Compound  Symmetry  System  Functional  Remark  Result  lab value
rock-salt ScN  Fm-3m  -0.5% biaxial strain in the (001) plane  GGA-PBEsol  -  computed band gap 0.00 eV  unstrained ScN (Fm-3m): band gap 0.9 eV
trigonal Ga7InSe6S2  P3m1  +1% strain applied along the [11-20] axis  r2SCAN+D3(BJ)  -  lattice constant a 3.744 Å; lattice constant c 32.05 Å; density 4.839 g/cm³; mean distance to the nearest neighbour 2.444 Å; shortest distance from Ga to its first shell of neighbours 2.373 Å; longest distance from Ga to its first shell of neighbours 2.606 Å  -
monoclinic Mn4Ca5O9  Cm  -  r2SCAN+U  -  electron effective mass 0.42 m_e  -
monoclinic AgPtS2O8  C2/m  -  r²SCAN  -  Neel temperature 10 K; mean field temperature 24 K; Curie Weiss temperature -39 K; magnon bandwidth 16 meV; fastest magnon speed 10 km/s; slowest magnon speed 1.4 km/s  -
white tin (tin)  -  -  PET-OMAD-S (machine-learned potential)  -  volume 26.8 Å³/atom  volume 27.06 Å³/atom (298 K, diffraction)
triclinic C15H13N3O2  P-1  -  r2SCAN+rVV10  -  electron mass (at 25° from a) 3.6 m_e; electron mass (at 6° from [101]) 6.7 m_e; electron mass (at 8° from the normal to the ac plane) 26 m_e  -
CuAuF4  P-1  -  HSE  -  sizes of the largest moments within atomic spheres (Cu) 0.80 μB; sizes of the largest moments within atomic spheres (Au) 0.58 μB; sizes of the largest moments within atomic spheres (F) 0.13 μB  -
RbKBr2  Fm-3m  on the lattice of RbKCl2  SOGGA  without LO-TO splitting  highest zone-center phonon 123 cm-1  -
tetragonal Na8CsBr  P4mm  -  optB86b-vdW  -  formation energy -0.31 eV/atom  -
rhombohedral AuRb3SeS  R3c  -  HLE16  doubtful  hole mass (harmonic mean over directions) 8.189 m_e  -
monoclinic OsO2F3  P21/c  189Os Mössbauer spectroscopy  r2SCAN+rVV10  -  mean isomer shift against a source of ¹⁸⁹Ir -1.75 mm/s  -
orthorhombic bilayer calcium ruthenate  Cmc21  300 K  r²SCAN  -  lattice thermal conductivity 5.8 W/(m K); isotopically pure lattice thermal conductivity 5.9 W/(m K); lattice thermal conductivity in 100 nm grains 4.0 W/(m K); lattice thermal diffusivity 2.1 mm²/s; isochoric heat capacity 2.76 MJ/(m³ K); heat capacity weighted anharmonic linewidth percent of frequency 1.8  -
hexagonal VNbTa4N6  P-6  Vac_Ta⁰ (site 2 of 3), 36-site supercell, all Δμ = 0 relative to the elemental phases  HSE  doubtful: it includes the strain energy of another functional's geometry  formation energy 5.85 eV  -
tetragonal Cd2TlLiF4Cl2  I4mm  P = 1 GPa  HSE  -  lowest optical phonon at the zone centre (negative if imaginary) 13.51 cm⁻¹  -
trigonal Sn2MnBa3O9  P-3m1  -  r2SCAN+U  -  sizes of spin moments (with spin-orbit coupling, Mn) 2.69 μB  -
tetragonal AuCu2PSe4  I-42m  -  r²SCAN  has imaginary modes; may be too low, without LO-TO splitting  highest phonon frequency 365 cm-1  -
ZrS2  P63mc  interstitial S, in the growth that favours it most  r2SCAN+rVV10 with HSE06 band edges  -  formation energy with Fermi level at valence band top (charge +2) 0.09 eV; formation energy with Fermi level at valence band top (charge +1) 1.15 eV; formation energy with Fermi level at valence band top (charge 0) 1.34 eV; formation energy with Fermi level at valence band top (charge -1) 3.52 eV; formation energy with Fermi level at valence band top (charge -2) 4.72 eV  -
tetragonal Zn4MgSe5  I-4m2  -4.5% biaxial strain parallel to (001)  r²SCAN  -  volume 22.5 Å³/atom  -
orthorhombic PtNO2F6  Cmmm  P = 2 GPa  rev-vdW-DF2  -  computed band gap 0.00 eV  -
tetragonal TiNi3Y2Ge4  P-4m2  -  r²SCAN  -  density of states within about 0.4 eV of the Fermi level 0.463 states/eV per atom  -
rhombohedral strontium orthoborate  R-3c  -  r²SCAN  -  shear modulus 20 GPa; Young's modulus 56 GPa  -
RbK2HoV2O8  P-3m1  -  r²SCAN  4f levels left out  computed band gap 3.80 eV  -
Cs2ZnSi  Cmcm  -  LDA  doubtful: it includes the strain energy of another functional's geometry  formation energy 0.01 eV/atom  -
ZrRuCo4  F-43m  -  r²SCAN  doubtful: it includes the strain energy of another functional's geometry  formation energy -0.17 eV/atom  -
orthorhombic C2HN3PbS  Pbca  -  r2SCAN+rVV10  -  nearest neighbours (C–H) 1.08 Å; nearest neighbours (C–N) 1.33 Å; nearest neighbours (C–S) 1.74 Å; nearest neighbours (Pb–N) 2.44 Å  -
orthorhombic Mo2Ca3Ba3N8  P212121  -  r²SCAN  -  energy above hull 15 meV/atom; cohesive energy 5.03 eV/atom; density 4.76 g/cm³  -
tetragonal discandium carbide  I41/amd  -  GGA-PBEsol  doubtful  resistivity from phonons at 300 K (in the basal plane) 60.13 μΩ cm; resistivity from phonons at 300 K (along c) 75.73 μΩ cm; electron-phonon coupling constant λ 0.190; electrons' mean free path at 300 K 3.980 nm  -
tetragonal AlIn2Zr  I-4m2  -  r²SCAN  -  quadrupole coupling size (Al) 4.15 MHz; highest NQR line (Al) 1.25 MHz  -
orthorhombic Cs2Te3  Cmc21  n-type conduction  r2SCAN+SOC  The undoped crystal's own electrons and holes change the coefficient by 10 μV/K or more up to 10¹⁹ per cm³ at 900 K, and the second set's often at heavier doping and lower temperature too. Those values hang on the gap, and on giving electrons and holes the same relaxation time. r2SCAN usually makes a gap too narrow. HSE06 gives these bands a gap of 1.08 eV  Seebeck coefficient at 600 K (doping 1e+18 per cm³) -536 μV/K; Seebeck coefficient at 600 K (doping 1e+19 per cm³) -348 μV/K; Seebeck coefficient at 600 K (doping 1e+20 per cm³) -164 μV/K; Seebeck coefficient at 600 K (doping 1e+21 per cm³) -44 μV/K  -
orthorhombic ferric titanate  Cmc21  -  HSE  -  computed least direct gap 3.69 eV  Fe2TiO5 (alloy, Cmcm): smallest direct gap 2.16 eV (diffuse reflectance)
tetragonal FeCr4Ta5  P4/mmm  -  r²SCAN  -  bulk modulus 210 GPa  -
orthorhombic Ca2TlNaF8  Pmmm  -  r2SCAN+SOC  -  valence spin splitting 0.00 meV; valence spin splitting coefficient α 0.00 eV Å; conduction spin splitting 0.00 meV; conduction spin splitting coefficient α 0.00 eV Å  -